Laboratory data

composition, source, unit cell volume [Å³]
"ZrN (Fm-3m, Z = 4)", experimental, 95.95
"Rb2MoO4 (Pnma, 28 atoms per cell, 290 K, synchrotron X-ray powder diffraction)", experimental, 572.5
"Tm3Fe5O12 (garnet, Ia-3d, 160 atoms per cell, 298 K)", experimental, 1871
"SrHg2 (Imma, 12 atoms per cell, diffraction)", experimental, 321.7
"FeSe (tetragonal, PbO type, P4/nmm, 4 atoms per cell, Se-deficient FeSe1-x)", experimental, 78.69
"Mn2SnO4 (spinel, Fd-3m, Z = 8, stoichiometric preparation)", experimental, 700
"PbTiO3 (tetragonal, P4mm, Z = 1)", experimental, 63.14
"ThTaN3 (cubic perovskite, Pm-3m, 5 atoms per cell)", experimental, 64.96
"C10H9N3O2 (P21, 48 atoms per cell, 298 K, diffraction)", experimental, 477.5
"CaHCl (PbFCl type, P4/nmm, 6 atoms per cell)", experimental, 101.1
"C4H13O2N5Cl2 (C2/c, Z = 4, 298 K, diffraction)", experimental, 1060
"FeSi2 (P4/mmm, 3 atoms per cell, diffraction)", experimental, 38.63